Simulation summary

PBEsol predicts that CaRhSi [#129] has a ΔEf of -0.87 eV/atom.
r2SCAN+DMFT at 600 K with a fixed double counting gives NbCuGe [P4/nmm] a magnetic-ion PDOS normalized to the total DOS at the poorer DMFT gap edge (0 when the gap is absent or determined by a wide band) of 0.00 %.
r2SCAN predicts that a (001)-oriented Mn5Sc2S8 surface [#119] (remark: may be polar) has an E_surf of 1.41 J/m².
r2SCAN gives Sr2LuRuO6 double perovskite (at 600 K) a 50% quantile of the κL-weighted phonon frequency distribution of 61 1/cm and a 90% quantile of the κL-weighted phonon frequency distribution of 188 1/cm.
HSE06 predicts that BaCuAuO4 [#15] has a calculated bandgap of 2.32 eV.
r2SCAN with spin–orbit coupling predicts that Ba6As3P [#14] has a r2SCAN gap with SOC of 1.02 eV.
Measurements on Co2B (I4/mcm) find a volume of 8.85 Å³/atom (diffraction). MS1 predicts that Co2B (dicobalt boride) [#140] has an atomic volume of 8.6 Å3/atom.
r2SCAN with HSE06 band edges predicts that a Cu-on-Tb antisite defect in hexagonal Tb3CuSiSe7 [P6_3, no. 173] has an E_ZPL (electron capture, initial charge -1) of 1.31 eV, a lattice reorganization energy λ (e⁻ capture, initial q = -1) of 0.29 eV and a PL band width W(300 K) for electron capture by the -1 state of 0.30 eV.
r2SCAN+rVV10 gives C9H11Cl3N2O3 [P-1] an energy above the convex hull of 299 meV atom⁻¹, a cohesive energy Ec of 4.51 eV/atom and a theoretical density of 1.65 g cm⁻³.
r2SCAN gives Y3Cu3Sb4 [#220] a ΔEf of -0.83 eV/atom.
PBEsol gives BaLaMnO4 [#107] a ΔEf of -2.69 eV/atom.
r2SCAN+rVV10 gives Na2U2HfTe6 [#12] a total magnetic moment per atom of 0.55 μ_B/atom.